Task: estimate the r2SCAN with HSE06 band edges result for F incorporated on the O sublattice in O$_{3}$SrTi (space group P4mm) (Wyckoff 1b, (x, y, z) = (0.5, 0.5, 0.02)) (remark: By its imaginary polar vibration the perfect crystal would distort at 0 K, and these numbers are for the undistorted form).
Answer: donor level (+/0) above E$_{v}$ 3.36 eV and donor level (+/0) below E$_{c}$ 0.00 eV

Task: estimate the r²SCAN result for AsPd$_{5}$V (space group P4/mmm).
Answer: magnetic moment on the vanadium atom 2.00 μB

Q: What does r²SCAN give for CaCrO$_{4}$ (space group I4$_{1}$/a)?
A: The mean atomic volume is 12.3 Å^3/atom.
In the lab, CaCrO4 (I41/amd) shows a volume of 13.89 Å³/atom (diffraction).

Task: estimate the GGA-PBEsol result for Ba$_{3}$Cd$_{3}$Pd (space group Imm2).
Answer: heat of formation -0.36 eV atom⁻¹

Q: What does r²SCAN give for H$_{6}$NiSr (space group R$\bar{3}$m)?
A: The bulk modulus B is 41 GPa.

Task: estimate the r²SCAN result for C15b CaMgNi$_{4}$.
Answer: L* (CIELAB colour) 83, a* value -2, b* (CIELAB color) 10 and C* value in CIELAB color space 10

Q: What does r2SCAN with HSE06 band edges give for a Br self-interstitial in BBa$_{2}$BrO$_{3}$ (space group P$\bar{3}$m1) (remark: further charges may be stable)?
A: The 0–0 transition energy for electron capture starting from charge state 0 is 4.04 eV, the relaxation energy for electron capture in charge state 0 is 0.93 eV, the average phonon energy for electron capture in charge state 0 is 70 meV, the classical barrier height E$_{b}$ for radiationless electron capture at defect charge 0 is 2.59 eV, the luminescence peak if a centre of charge 0 captures an electron radiatively is 3.10 eV and the PL FWHM (300 K, electron capture, initial charge 0) is 0.64 eV.

Task: estimate the r²SCAN result for Ca$_{3}$PdZn (space group P2$_{1}$/m).
Answer: palladium electric field gradient (V$_{zz}$) 2.75 ×10²¹ V/m², η$_{Q}$(Pd) 0.98, abs(C$_{Q}$) for Pd 43.9 MHz, highest Pd NQR frequency 11.7 MHz, zinc electric field gradient (V$_{zz}$) -2.46 ×10²¹ V/m² and η$_{Q}$(Zn) 0.37

Task: estimate the r²SCAN result for Ni2AgCu3 (space group P4/mmm).
Answer: elastic stiffness constant C$_{33}$ 163.7 GPa, elastic stiffness constant C$_{44}$ 96.41 GPa, Hill-averaged Poisson ratio 0.397, longitudinal sound velocity v$_{l}$ (polycrystalline) 4.704 km s⁻¹, isotropic aggregate V$_{S}$ 1.943 km s⁻¹ and θ$_{D}$^el 285.6 K

Q: What does r²SCAN give for Co$_{2}$Ga$_{3}$Ni (space group P4/mmm)?
A: The shear modulus of elasticity is 77.6 GPa, the Young's modulus is 203 GPa, the Poisson coefficient is 0.31, the ρ$_{calc}$ is 9.05 g/cc, the bulk modulus is 178 GPa and the elastic anisotropy (universal index) is 1.0.

Q: What does TPSS give for Rb2Cu2TiS4 (space group P42/mcm) (-0.5% biaxial strain in the (001) plane)?
A: The computed direct gap E$_{g}$,dir is 1.969 eV.

Q: What does r²SCAN give for GeNa$_{2}$O$_{6}$Te (space group P$\bar{3}$1c)?
A: The shear modulus of elasticity is 49.3 GPa, the Young's modulus is 126 GPa, the Poisson coefficient is 0.28, the ρ$_{calc}$ is 4.75 g/cc, the bulk modulus is 84.7 GPa and the elastic anisotropy (universal index) is 1.6.

Q: What does r²SCAN give for PdPt$_{3}$Se$_{5}$Te$_{3}$ (space group R3)?
A: The ΔH$_{mix}$ relative to PdPt$_{3}$Se$_{8}$ (R$\bar{3}$) and PdPt$_{3}$Te$_{8}$ (R$\bar{3}$) is -8.296 meV/atom, the Hill-averaged Poisson ratio is 0.373, the longitudinal sound velocity v$_{l}$ (polycrystalline) is 3.826 km s⁻¹, the isotropic aggregate V$_{S}$ is 1.723 km s⁻¹ and the θ$_{D}$^el is 207.6 K.

Task: estimate the HSE result for Ta incorporated on the Al sublattice in Al$_{7}$BN$_{8}$ (space group Cm) (Wyckoff 4b, (x, y, z) = (0.34, 0.24, 0.17)).
Answer: zero-phonon transition energy for hole capture by the q = +1 defect 3.07 eV and average phonon energy for hole capture in charge state +1 86 meV

Task: estimate the HSE06 + spin-orbit coupling result for mobile holes (h⁺) in S$_{4}$SeZn$_{5}$ (space group I$\bar{4}$m2).
Answer: Seebeck coefficient at 900 K and a carrier concentration of 1e+18 cm⁻³ 718 μV/K, Seebeck coefficient at 900 K and a carrier concentration of 1e+19 cm⁻³ 520 μV/K, Seebeck coefficient at 900 K and a carrier concentration of 1e+20 cm⁻³ 327 μV/K and Seebeck coefficient at 900 K and a carrier concentration of 1e+21 cm⁻³ 153 μV/K

Q: What does r²SCAN give for CrSb$_{3}$Y (space group Pbcm)?
A: The DOS at the Fermi level (SOC included) is 0.40 per eV per atom.